Computed values

r2SCAN+rVV10 run on 64.8HfO2–25.3SiO2–9.9Y2O3 glass (mol%) (remark: a learned potential made the glass; this method failed its lab check; its conductivities tend to be low) finished: Allen-Feldman thermal conductivity at 300 K = 0.727 W/(m K), thermal diffusivity at 300 K = 0.310 mm²/s
r2SCAN+rVV10 run on amorphous B42Si30C21H7 at 2.500 g/cm³ (remark: a learned potential made the glass) finished: pressure = -1.6 GPa
PBEsol+DMFT at 600 K with a fixed double counting, paramagnetic run on cubic Co3Se4 finished: paramagnet's gap by DMFT = 0.0 eV, mass enhancement by DMFT = 1.99, electronic heat capacity coefficient γ by DMFT, per formula unit = 23.2 mJ/(mol K²), largest instantaneous local moment along one axis by DMFT = 1.73 μB, paramagnet's largest lasting local moment along one axis by DMFT = 1.05 μB
vdW-DF-cx run on Ba2Cu3Se5 (Cmmm) finished: volume = 27.1 Å³/atom
DFT (PBEsol) run on Hf2V3Si (P63/mmc) finished: volume = 15.6 Å³/atom
r2SCAN meta-GGA run on NbMo4Co (F-43m) (remark: not the ground state) finished: density of states within about 0.2 eV of the Fermi level = 0.769 states/eV per atom, spin polarisation near the Fermi level = -30.93 %, largest spin moment on one atom = 2.258 μB
r2SCAN+rVV10 with HSE06 band edges run on As2SO6 (P2_12_12), arsenic-site tin (Sn_As) finished: unpaired electrons (charge +1) = 0.00, unpaired electrons (charge 0) = 1, unpaired electrons (charge -1) = 0.00
r2SCAN meta-GGA run on Th3Ni2B2C3 (I4/mmm), (001) surface plane, nonmagnetic calculation finished: surface energy = 1.28 J/m2
r2SCAN with HSE06 band edges run on LuBiO3 (C2/c), Pb on Bi's site, in the growth that favours it most finished: formation energy with Fermi level in mid gap = 0.28 eV
DFT (PBEsol) run on Ca3Sc4O9 (C2/m), (001) surface plane finished: surface energy = 1.15 J/m2
r2SCAN meta-GGA run on alpha-cristobalite GeO2 (remark: signs depend on the cell's orientation) finished: ions' part of the Pockels coefficient (r41) = 0.28 pm/V
HISS+SOC run on Na2Ca2SbBi (P4mm) (remark: doubtful) finished: hole mass (harmonic mean over directions) = 0.725 m_e
r2SCAN with HSE06 band edges run on BaCl2·H2O (Pnma), F on O's site, in the growth that favours it most finished: formation energy with Fermi level at valence band top (charge +1) = -0.47 eV, formation energy with Fermi level at valence band top (charge -1) = 5.31 eV
HSE06 hybrid DFT run on K2NaCeCl6 (P21/c) finished: calculated least direct gap = 4.86 eV
r2SCAN meta-GGA run on MgNb3Ru4 (I4/mmm) finished: electron phonon coupling lambda = 0.66, three lowest branches share of lambda = 44 %, superconducting temperature = 3.9 K, superconducting temperature anisotropic = 4.5 K, superconducting temperature by McMillan's formula = 4.2 K, superconducting temperature by Allen and Dynes formula = 4.3 K
r2SCAN+rVV10 run on LaGeI (P-3m1) finished: volume = 32.4 Å³/atom
r2SCAN meta-GGA run on LiCa2PdN (P4/mmm) finished: nearest neighbours (Li–N) = 1.96 Å, nearest neighbours (Ca–N) = 2.42 Å, nearest neighbours (Ca–Pd) = 3.11 Å
r2SCAN+rVV10 run on Ti2Pt2S3Se5 (Pm) finished: formation energy = -0.92 eV/atom
r2SCAN meta-GGA run on Pd12Sn3Bi (P4/mmm) finished: states at the Fermi level per eV per atom of its element (Pd 4d) = 0.15, states at the Fermi level per eV per atom of its element (Sn 5s) = 0.031, states at the Fermi level per eV per atom of its element (Sn 5p) = 0.20, states at the Fermi level per eV per atom of its element (Bi 6s) = 0.059, states at the Fermi level per eV per atom of its element (Bi 6p) = 0.48
r2SCAN+rVV10 run on (NH4)2MoS4 (Pnma) finished: volume = 13.3 Å³/atom; vs experiment: volume 13.54 Å³/atom (173 K, diffraction)
r2SCAN+rVV10 run on Hf(0001)/LaMg(111) interface finished: work of separation = 2.40 J/m², shortest distance across = 3.11 Å, contact potential = 2.06 eV
r2SCAN+rVV10 run on Hf5CoZn4 (P4/mmm), (110) surface plane, 9.1 Å thin film (remark: doubtful: it includes the strain energy of another functional's geometry) finished: surface energy = 2.14 J/m2
PET-MAD-S 1.6 (machine-learned potential) run on ordered Mg0.5Cd0.5SiAs2 (I-4) finished: volume = 23.7 Å³/atom
r2SCAN-L run on Ti3Rh2In3 (P-62m) finished: volume = 17.8 Å³/atom
r2SCAN meta-GGA run on YRu2Zn2B (P4/mmm) finished: resistivity times mean free path along worst axis = 19.0 ×10⁻¹⁶ Ω m²
r2SCAN meta-GGA run on CaRhAl (Pnma) finished: mean Bader charge (Ca) = 1.32 e, mean Bader charge (Rh) = -2.57 e, mean Bader charge (Al) = 1.26 e
r2SCAN meta-GGA run on LaGa2 (P6/mmm), +2% uniaxial strain along [1-100] finished: lattice constant a = 4.356 Å, lattice constant c = 4.473 Å, density = 6.364 g/cm³, mean distance to the nearest neighbour = 2.775 Å, shortest distance from Ga to its first shell of neighbours = 2.491 Å, longest distance from Ga to its first shell of neighbours = 2.519 Å; vs experiment: unstrained LaGa2 (AlB2 type, P6/mmm): a = 4.32, c = 4.416 Å
r2SCAN meta-GGA run on FePd9Au2 (P4/mmm) finished: net magnetic moment = 0.00 μB/atom
DFT (PBEsol) run on Ga2AlB2P5 (Cm) (remark: without LO-TO splitting) finished: highest zone-center phonon frequency = 686 cm-1
r2SCAN+rVV10 run on La4P2SeCl (P2/m) finished: states at the Fermi level = 0.42 per eV per atom
r2SCAN+rVV10 run on YAsO3 (R-3) finished: field gradient Vzz (Y) = 1.96 ×10²¹ V/m², field gradient's asymmetry (Y) = 0.00, field gradient Vzz (As) = -28.5 ×10²¹ V/m², field gradient's asymmetry (As) = 0.00, quadrupole coupling size (As) = 214 MHz, highest NQR line (As) = 107 MHz
HSE06 hybrid DFT run on Mg3PCl3 (Pm) finished: bulk modulus = 21 GPa